Computed values

1. 3C-silicon carbide (space group F-43m), vanadium dopant on a silicon site: HSE net spin moment (charge +1) 0 μB, net spin moment (charge 0) 1 μB, net spin moment (charge -1) 2 μB
2. V7Ni (space group I4/mmm): r²SCAN states at the Fermi level 0.85 per eV per atom
3. Zr3MoC2N2 (space group Cm), (010) facet, t_film = 4.8 Å: r²SCAN work function 3.19 eV
4. β-sodium disulfide: PET-OMATPES (a learned potential that was trained on r2SCAN), at its own relaxed structure and not DFT's volume 21.9 Å³ per atom [measured: Na2S2 (R-3m): volume = 26.23 Å³/atom (diffraction)]
5. BaAgAs (space group P63/mmc): r2SCAN+rVV10 elastic constant (C11) 119 GPa, elastic constant (C12) 37.4 GPa, elastic constant (C13) 28.4 GPa, elastic constant (C33) 71.7 GPa, elastic constant (C44) 31.2 GPa
6. amorphous Ge40Te53S7 (at.%): r2SCAN+rVV10 (remark: a learned potential made the glass) density 5.26 g/cm³
7. TbCo2Si2 (space group I4/mmm): r²SCAN states at the Fermi level per eV per atom of its element (Tb 5d) 0.47, states at the Fermi level per eV per atom of its element (Co 3d) 0.59, states at the Fermi level per eV per atom of its element (Si 3p) 0.17
8. LiBa3TaO6 (space group R-3c): r²SCAN mean electron mass 0.94 electron masses
9. m-hafnium oxide, bromine dopant on an oxygen site (BrO), Wyck. 4e, frac. coords 0.43 0.17 0.66, defect's lowest-energy growth limit: r2SCAN with HSE06 band edges formation energy with Fermi level at valence band top (charge +1) -0.63 eV, formation energy with Fermi level at valence band top (charge 0) 4.33 eV, formation energy with Fermi level at valence band top (charge -1) 9.96 eV
10. C10H14N4O4S (space group Fdd2): r2SCAN+rVV10 energy above hull 149 meV/atom, cohesive energy 4.71 eV/atom, density 1.53 g/cm³
11. vertical WSeTe/SnSe2 heterostructure of monolayers: r2SCAN+rVV10 with HSE06 band edges (remark: unreliable, as it has next to no gap; this method failed a lab check: barrier for holes) hole barrier from the lower sheet into the upper -1.476 eV
12. alpha-quartz SiO2 (space group P3221), Mg on Si's site next to Zr on Si's site: HSE metastable transition level above valence band (-1/-2) 3.48 eV, metastable transition level below conduction band (-1/-2) 4.30 eV
13. amorphous HfO2–Al2O3–ZrO2 (59.1 mol% HfO2, 13.6 mol% Al2O3, 27.3 mol% ZrO2): r2SCAN+rVV10 (remark: a learned potential made the glass) density 7.250 g/cm³, Young's modulus 152.301 GPa, mean coordination of the cations 6.024, mean bond length 2.060 Å, formation energy -3.584 eV/atom
14. W0.233Mo0.767C (space group P-6m2), random solid solution: r²SCAN volume 10.4 Å³ per atom
15. SrSc2S4 (space group Pnma), hole carriers: r2SCAN with spin–orbit coupling highest power factor over relaxation time (with a coefficient of at least 100 microvolt per K, 300 K) 5.0 ×10¹⁰ W/(m K² s)
16. La2CuZn4Ga3 (space group P-4m2): r²SCAN permittivity at 633 nm (ε1) 0.58, permittivity at 633 nm (ε2) 19
17. largely disordered Ti3Tl on a-ZrO2, with 7 O/nm² at the interface: r2SCAN with HSE06 band edges (remark: a learned potential made the glass; doubtful) hole barrier 4.146 eV
18. AgMg2GaTe4 (space group I-42m): r2SCAN and r2SCAN+rVV10 highest polar longitudinal frequency 287 cm-1
19. ZrPtZnIn (space group F-43m): r²SCAN mean Bader basin volume (Zr) 14.1 Å³, mean Bader basin volume (Pt) 24.0 Å³, mean Bader basin volume (Zn) 15.8 Å³, mean Bader basin volume (In) 17.7 Å³
20. PtGeSe (space group Pca21), Cl on Se's site: HSE (remark: further charges may be stable) transition level above valence band (+1/0) 0.85 eV, transition level below conduction band (+1/0) 0.00 eV
21. Sr3OS2 (space group P-3m1): r2SCAN shifted to the HSE06 gap refractive index at long wavelengths 2.03, electronic permittivity 4.12, refractive index at 589 nm 2.10, birefringence at long wavelengths 0.025, birefringence at 589 nm 0.027, Abbe number 20
22. MgCd3Te4 (space group Amm2), interstitial Cd: HSE (remark: further charges may be stable) transition level above valence band (+1/0) 1.70 eV, transition level below conduction band (+1/0) 0.21 eV
23. BaSn2S5 (space group Pccn): HSE computed least direct gap 2.68 eV
24. RhPd (space group P-3m1), (10-11) facet, t_film = 9.1 Å: r²SCAN density of states within about 0.2 eV of the Fermi level 1.771 states/eV per atom